{"compound": "rhombohedral PdNa2Br6", "space_group": "R-3", "method": "rev-vdW-DF2", "lattice constant a [Å]": 7.065, "lattice constant c [Å]": 17.05, "density [g/cm³]": 4.272, "mean distance to the nearest neighbour [Å]": 2.606}
{"compound": "orthorhombic silicon disulfide", "space_group": "Ibam", "system": "+1% [001] uniaxial strain", "expt.": "SiS2 (Ibam): a = 5.564 Å (structure determination, on the paper's own axes); unstrained SiS2 (orthorhombic, Ibam): density 2.02 g/cm³", "method": "HSE06+D3", "lattice constant a [Å]": 5.573, "lattice constant c [Å]": 5.590, "density [g/cm³]": 1.938, "mean distance to the nearest neighbour [Å]": 2.130, "shortest distance from S to its first shell of neighbours [Å]": 2.130, "longest distance from S to its first shell of neighbours [Å]": 2.130}
{"compound": "monoclinic Al2Ga2AgCu3Te8", "space_group": "C2", "system": "(001)-plane biaxial strain: +1.6%", "method": "HSE06 hybrid DFT", "lattice constant a [Å]": 8.716, "lattice constant b [Å]": 12.62, "lattice constant c [Å]": 8.499, "density [g/cm³]": 5.372, "mean distance to the nearest neighbour [Å]": 2.641, "shortest distance from Te to its first shell of neighbours [Å]": 2.611}
{"compound": "HgMoO4", "space_group": "C2/c", "system": "+1.2% biaxial strain in the (100) plane", "expt.": "HgMoO4 (C2/c): a = 11.282, b = 6.055, c = 5.154 Å (structure determination, on the paper's own axes)", "method": "r2SCAN meta-GGA", "remark": "doubtful: two programs disagree under PBEsol", "lattice constant a [Å]": 11.20}
{"compound": "hexagonal Ga3Nd3Ge2O10S3", "space_group": "P-62c", "expt.": "a = 10.016, c = 7.337 Å (hexagonal, single crystal)", "method": "LAK", "lattice constant a [Å]": 10.157, "lattice constant c [Å]": 7.429}
{"compound": "tetragonal BiMg2Li2As", "space_group": "P-4m2", "method": "r2SCAN meta-GGA", "lattice constant a [Å]": 4.555, "lattice constant c [Å]": 6.497}
{"compound": "pyrophanite (manganese titanate)", "space_group": "R-3", "expt.": "a = 5.155, c = 14.18 Å (pyrophanite, ilmenite type, 298 K, X-ray diffraction)", "method": "GGA-PBEsol", "lattice constant a [Å]": 5.072, "lattice constant c [Å]": 14.081}
{"compound": "tetragonal SnNiSrGe2", "space_group": "I4mm", "method": "r2SCAN meta-GGA", "lattice constant a [Å]": 4.516, "lattice constant c [Å]": 10.26, "density [g/cm³]": 6.514, "mean distance to the nearest neighbour [Å]": 2.623, "mean distance from Sr to its 17 nearest neighbours [Å]": 3.439}
{"compound": "rhombohedral InAu3Sc4", "space_group": "R-3m", "method": "r2SCAN meta-GGA", "lattice constant a [Å]": 4.840, "lattice constant c [Å]": 23.75, "density [g/cm³]": 9.155, "mean distance to the nearest neighbour [Å]": 2.885, "shortest distance from Sc to its first shell of neighbours [Å]": 2.825, "longest distance from Sc to its first shell of neighbours [Å]": 3.598}
{"compound": "hexagonal Sn3Lu5", "space_group": "P63/mcm", "method": "GGA-PBEsol", "lattice constant a [Å]": 8.645, "lattice constant c [Å]": 6.270}
{"compound": "monoclinic WP2 (tungsten diphosphide)", "space_group": "C2/m", "system": "Bi incorporated on the P sublattice (6-fold site), substituted fraction x = 1/24", "method": "r2SCAN meta-GGA", "lattice constant a [Å]": 8.571, "lattice constant b [Å]": 3.215, "lattice constant c [Å]": 7.508, "mean distance from the doped site to its 6 nearest neighbours [Å]": 2.715, "change in volume per atom [%]": 2.582}
{"compound": "Mn2FeNi", "space_group": "Cmmm", "method": "GGA-PBEsol", "remark": "doubtful", "lattice constant a [Å]": 4.864, "lattice constant b [Å]": 6.987, "lattice constant c [Å]": 2.435, "density [g/cm³]": 9.007, "mean distance to the nearest neighbour [Å]": 2.432, "mean distance from Fe to its 12 nearest neighbours [Å]": 2.446}
{"compound": "Cu2In3Ga", "space_group": "P-4m2", "system": "Ag substituting for In (site 2 of 3), 1 in 12", "method": "r2SCAN meta-GGA", "lattice constant a [Å]": 4.341, "lattice constant c [Å]": 6.162, "mean distance from the doped site to its 4 nearest neighbours [Å]": 2.729, "change in volume per atom [%]": -1.304}
{"compound": "rhombohedral YbNaS2", "space_group": "R-3m", "expt.": "a = 3.91, c = 20 Å (diffraction)", "method": "GGA-PBE", "lattice constant a [Å]": 3.963, "lattice constant c [Å]": 19.888}
{"compound": "orthorhombic Zn5Mg3O8", "space_group": "Fmm2", "method": "r2SCAN+D3(BJ)", "lattice constant a [Å]": 6.896, "lattice constant b [Å]": 8.621, "lattice constant c [Å]": 11.90}
{"compound": "monoclinic CsSbSe2", "space_group": "P21/c", "method": "LAK", "lattice constant a [Å]": 16.503, "lattice constant b [Å]": 10.332, "lattice constant c [Å]": 7.444, "cell angle β [degrees]": 98.66}
{"compound": "MnVRh2", "space_group": "P4/mmm", "method": "GGA-PBEsol", "remark": "not the ground state", "lattice constant a [Å]": 2.720, "lattice constant c [Å]": 21.26, "density [g/cm³]": 9.874, "mean distance to the nearest neighbour [Å]": 2.607}
{"compound": "BaInAs", "space_group": "Pnma", "system": "P substituting for As, 25% P", "method": "r2SCAN meta-GGA", "lattice constant a [Å]": 7.886, "lattice constant b [Å]": 5.057, "lattice constant c [Å]": 9.568, "mean distance from the doped site to its 2 nearest neighbours [Å]": 2.680, "change in volume per atom [%]": -1.446}
{"compound": "rhombohedral Ga3InS4", "space_group": "R3m", "system": "under an applied pressure of 4 GPa", "method": "r2SCAN+D3(BJ)", "lattice constant a [Å]": 3.581, "lattice constant c [Å]": 44.89, "density [g/cm³]": 4.518, "mean distance to the nearest neighbour [Å]": 2.351, "shortest distance from Ga to its first shell of neighbours [Å]": 2.314, "longest distance from Ga to its first shell of neighbours [Å]": 2.572}
{"compound": "AlB2-type vanadium diboride", "system": "Gd incorporated on the vanadium sublattice, substituted fraction x = 1/8", "method": "GGA-PBEsol", "lattice constant a [Å]": 3.017, "lattice constant c [Å]": 3.110, "mean distance from the doped site to its 12 nearest neighbours [Å]": 2.410, "change in volume per atom [%]": 6.615}
{"compound": "tetragonal spinel lithium zinc niobate", "expt.": "a = 6.098 Å (tetragonally distorted spinel)", "method": "RPBE", "lattice constant a [Å]": 6.203, "lattice constant c [Å]": 8.567}
{"compound": "inverse spinel magnesium indium sulfide", "space_group": "Imma", "method": "vdW-DF3-opt2", "lattice constant a [Å]": 7.665, "lattice constant b [Å]": 7.586, "lattice constant c [Å]": 10.734}
{"compound": "Ta3Rh5", "space_group": "Cmmm", "system": "-2.4% biaxial strain in the (010) plane", "method": "r2SCAN meta-GGA", "lattice constant a [Å]": 7.393, "lattice constant b [Å]": 8.354, "lattice constant c [Å]": 3.868, "density [g/cm³]": 14.70, "mean distance to the nearest neighbour [Å]": 2.636, "shortest distance from Ta to its first shell of neighbours [Å]": 2.583}
{"compound": "FeGa2Te4", "space_group": "P-42m", "system": "-1.2% uniaxial strain along [001]", "method": "r2SCAN meta-GGA", "remark": "not the ground state", "lattice constant a [Å]": 5.937, "lattice constant c [Å]": 6.075, "density [g/cm³]": 5.473, "mean distance to the nearest neighbour [Å]": 2.632, "shortest distance from Ga to its first shell of neighbours [Å]": 2.647, "longest distance from Ga to its first shell of neighbours [Å]": 2.647}
{"compound": "orthorhombic GaAuSe2", "space_group": "Pna21", "method": "HSE06 hybrid DFT", "lattice constant a [Å]": 6.802, "lattice constant b [Å]": 8.848, "lattice constant c [Å]": 6.795, "density [g/cm³]": 6.896, "mean distance to the nearest neighbour [Å]": 2.428, "shortest distance between two atoms [Å]": 2.417}
{"compound": "cotunnite hafnium oxide", "space_group": "Pnma", "system": "-2% [010] uniaxial strain", "expt.": "unstrained HfO2 (tetragonal, P42/nmc): density 10.01 g/cm³ (high-temperature phase)", "method": "r2SCAN meta-GGA", "lattice constant a [Å]": 5.569, "lattice constant b [Å]": 3.250, "lattice constant c [Å]": 6.500, "density [g/cm³]": 11.88, "mean distance to the nearest neighbour [Å]": 2.138, "shortest distance from Hf to its first shell of neighbours [Å]": 2.112}
{"compound": "hexagonal RhMn3Nb2", "space_group": "P63/mmc", "method": "r2SCAN meta-GGA", "lattice constant a [Å]": 4.747, "lattice constant c [Å]": 8.298}
{"compound": "tetragonal PdNiPt8", "space_group": "P4/m", "method": "r2SCAN meta-GGA", "lattice constant a [Å]": 6.172, "lattice constant c [Å]": 3.902, "density [g/cm³]": 19.28, "mean distance to the nearest neighbour [Å]": 2.710, "shortest distance from Pt to its first shell of neighbours [Å]": 2.686, "longest distance from Pt to its first shell of neighbours [Å]": 2.822}
{"compound": "orthorhombic AuBa", "space_group": "Pnma", "system": "+1.5% [010] uniaxial strain", "expt.": "AuBa (Pnma): a = 8.331, b = 4.931, c = 6.393 Å (diffraction, on the paper's own axes)", "method": "r2SCAN meta-GGA", "lattice constant a [Å]": 8.290, "lattice constant b [Å]": 5.069, "lattice constant c [Å]": 6.366, "density [g/cm³]": 8.299, "mean distance to the nearest neighbour [Å]": 3.284, "shortest distance from Ba to its first shell of neighbours [Å]": 3.404}
{"compound": "tetragonal IrBaK2O4", "space_group": "I-4m2", "method": "HSE06 hybrid DFT", "lattice constant a [Å]": 6.327, "lattice constant c [Å]": 7.105, "density [g/cm³]": 5.509, "mean distance to the nearest neighbour [Å]": 2.230, "shortest distance from Ba to its first shell of neighbours [Å]": 2.876, "longest distance from Ba to its first shell of neighbours [Å]": 2.876}
{"compound": "orthorhombic GaIrS", "space_group": "Pmn21", "method": "r2SCAN meta-GGA", "lattice constant a [Å]": 2.926, "lattice constant b [Å]": 5.439, "lattice constant c [Å]": 6.153, "density [g/cm³]": 9.969, "mean distance to the nearest neighbour [Å]": 2.356}
{"compound": "rhombohedral C4Cl3CoO4Ge", "space_group": "R3", "system": "under an applied pressure of 0.5 GPa", "method": "r2SCAN+D3(BJ)", "lattice constant a [Å]": 9.688, "lattice constant c [Å]": 8.754, "density [g/cm³]": 2.450, "mean distance to the nearest neighbour [Å]": 1.500, "shortest distance from Cl to its first shell of neighbours [Å]": 2.157, "longest distance from Cl to its first shell of neighbours [Å]": 2.157}